Computed values

Task: estimate the DFT (r2SCAN) result for KPtTeO6 (P312).
Answer: m(Pt) 0.30 μB

Q: What does DFT (r2SCAN) give for Ca5AgO6 (C2/m, #12)?
A: The average on-site plus induced spin moment μs per Ag is 1 μB.

Task: estimate the hybrid DFT (HSE06) result for the (0001) face of Bi4In2S9 (P-3c1, #165) (outermost layer In, subsurface 3 S, from the bulk band edges).
Answer: surface EA 5.34 eV

Q: What does DFT (r2SCAN) give for Ni5Zn (C2/m, #12)?
A: The magnetic moment per atom is 0.47 μB per atom.

Q: What does r2SCAN + SOC give for Mn2O3F (Amm2, #38)?
A: The MAE/V is 1.85 MJ/m³ and the E_MCA is 0.36 meV per magnetic atom.

Q: What does r2SCAN+rVV10 give for tetragonal TlInTe2 (T = 300 K)?
A: The third-order anharmonic force in classically sampled thermal configurations as a percent of the harmonic force is 22, the four-phonon scattering as a percentage of all scattering of heat-carrying phonons is 30 and the coherences' conductivity κC as a percentage of total lattice thermal conductivity is 11.

Task: estimate the r2SCAN+U result for LaCoIrO6 (P312, #149) (T = 300 K).
Answer: median free path ℓ of the phonons that carry heat 18 nm, median group velocity vg of the heat carriers 2.5 km s⁻¹ and median heat-carrier lifetime 7.8 ps

Q: What does DFT (r2SCAN) give for Rb6CdO4 (P63mc, #186)?
A: The nearest-neighbour Cd–O distance is 2.22 Å and the nearest-neighbour Rb–O distance is 2.78 Å.

Q: What does hybrid DFT (HSE06) give for CuTaO3 (C2/m, #12)?
A: The calculated min. direct gap is 2.93 eV, the calculated E_gap with SO coupling is 2.85 eV and the calculated SOC-corrected minimum direct gap is 2.89 eV.
In the lab, CuTaO3 (R-3c) shows a band gap of 2.23 eV (powder, diffuse reflectance).

Q: What does DFT (r2SCAN) give for TaWIr2 (P4/mmm)?
A: The Ta 5d projected DOS at the Fermi level (states/eV per Ta atom) is 0.55, the W 5d projected DOS at the Fermi level (states/eV per W atom) is 0.94 and the Ir 5d projected DOS at the Fermi level (states/eV per Ir atom) is 0.38.

Q: What does DFT (r2SCAN) give for Sc4TiN4 (I4/m, #87)?
A: The average atomic basin volume of scandium from Bader analysis is 9.7 Å^3, the average atomic basin volume of titanium from Bader analysis is 16.3 Å^3 and the average atomic basin volume of nitrogen from Bader analysis is 13.9 Å^3.

Task: estimate the DFT (r2SCAN) result for Ti4Ta2In (C2/m, #12).
Answer: m(Ta) -0.11 μB and m(In) -0.05 μB

Q: What does DFT (r2SCAN) give for Cr on Mg's site in amorphous CaMgSi2O6 (mean over sites) (remark: the same calculation in HSE06 failed its lab check; a learned potential made the glass)?
A: The triple donor level (+3/+2) above Ev is -0.68 eV, the double donor level (+2/+1) above Ev is 0.34 eV, the donor level (+1/0) above Ev is 2.31 eV, the acceptor level (0/−1) above Ev is 4.26 eV and the transition level (+3/+1) above Ev is -0.17 eV.

Q: What does hybrid DFT (HSE06) give for ordered In0.6Ga0.4P (I-4m2, #119)?
A: The calculated lowest direct bandgap is 1.666 eV.

Q: What does r2SCAN with HSE06 band edges give for a substitutional F impurity at the S site in Nd10S19 (P42/n, #86) (8g (0.05, 0.15, 0.56), in the defect's most favourable growth limit)?
A: The formation energy ΔEf with the Fermi level at the center of the bandgap is 1.29 eV.

Task: estimate the DFT (r2SCAN) result for a substitutional N impurity at the Se site neighboring a Zn vacancy defect in ZnSe (remark: N_Se–v_Zn can rearrange into a lower defect).
Answer: lowest total energy found for defects 4.7 Å apart minus that of the nearest pair in the -3 charge state -0.85 eV